| Crystal | Symmetry | Case | Functional | Remark | Result | observed |
|---|---|---|---|---|---|---|
| Pd$_{3}$B | Pnma, no. 62 | Si at infinite dilution | DFT (r2SCAN) | it replaces B; with a chemical potential of -0.56 eV for the replaced atom | heat of solution from its element -1.51 eV | - |
| lead orthophosphate | C2/c, no. 15 | - | DFT (r2SCAN) | - | energy above hull 0.0 meV/atom; cohesive energy 4.99 eV/atom; density 6.80 g/cm³; formation energy with spin-orbit coupling -1.988 eV/atom | density 7.43 g/cm³ (low-temperature monoclinic, single crystal, X-ray density), formation enthalpy -620.3 kcal/mol (single crystal, 298 K) |
| TbNiZn | P-62m | - | DFT (r2SCAN) | - | resistivity times mean free path along worst axis 19.0 ×10⁻¹⁶ Ω m² | - |
| C8H6ClNO4 | P-1 | - | r2SCAN+rVV10 shifted to the HSE06 gap | - | refractive index at 589 nm (at 30° from b) 1.57; refractive index at 589 nm (at 43° from a) 1.91; refractive index at 589 nm (at 47° from a) 2.04 | - |
| strontium titanium oxide | P2$_{1}$/m, no. 11 | under uniaxial strain of -1.5% in the [001] direction | DFT (r2SCAN) | - | volume 16.2 Å³/atom | unstrained SrTiO3 (Pm-3m): volume 11.91 Å³/atom (diffraction) |
| Nb2WAl | P4/mmm | - | DFT (r2SCAN) | - | volume 16.9 Å³/atom | - |
| Sr$_{2}$Zn$_{3}$In$_{6}$ | P$\bar{6}$2m, no. 189 | - | DFT (r2SCAN) | - | elastic constant (C11) 97.5 GPa; elastic constant (C12) 29.5 GPa; elastic constant (C13) 21.9 GPa; elastic constant (C33) 89.8 GPa; elastic constant (C44) 17.5 GPa | - |
| strontium thioaluminate | I422, no. 97 | +1.6% biaxial strain parallel to (110), zero out-of-plane strain | GW (G₀W₀@r2SCAN) | - | computed band gap 5.57 eV | - |
| C15 HfFe2 | Fd-3m | (110) surface, ending in half a plane of Fe over HfFe | DFT (r2SCAN) | - | outer atoms move out from slab middle (Fe) -0.14 Å | - |
| ordered Hg$_{0.5}$Cd$_{0.5}$S | P$\bar{4}$m2, no. 115 | evaluated at temperature T = 300 K | r2SCAN+rVV10 | - | frequency below which heat is carried (50%) 50 cm-1; frequency below which heat is carried (90%) 114 cm-1 | - |
| Cr$_{2}$VO$_{6}$ | Pbcn, no. 60 | - | r2SCAN+U | - | nearest neighbours (V–O) 1.76 Å; nearest neighbours (Cr–O) 1.87 Å | - |
| MnNb3S6 | P6322 | - | DFT (r2SCAN) | - | resistivity times mean free path along worst axis 133 ×10⁻¹⁶ Ω m²; spin polarisation of current 39 % | - |
| Rh$_{4}$PdZn$_{5}$ | P4/mmm, no. 123 | - | DFT (r2SCAN) | - | states at the Fermi level 0.36 per eV per atom | - |
| Ir(111) on top of ZrN(110) | - | - | r2SCAN+rVV10 | - | spacing 2.22 Å | - |
| Ca2Cd2As3 | C2/m | - | DFT (r2SCAN) | - | formation energy -0.88 eV/atom | - |
| I4/mcm Nb5Si3(110) on P212121 BaGeO3(001) | - | - | r2SCAN+rVV10 | this method failed a lab check: work of separation | work of separation 1.21 J/m² | - |